Computed values

Compound & Space group & Method & Result & experiment \\
\hline
HgZn2Te3 & Cc & a fit to the RPA's screening (on r2SCAN's bands) & inverse screening length 1.16 Å⁻¹ & - \\
SnS & I4/m, No. 87 & r2SCAN+rVV10 & average volume per atom 29.2 Å^3/atom & SnS (Pnma): volume 24.54 Å³/atom (diffraction) \\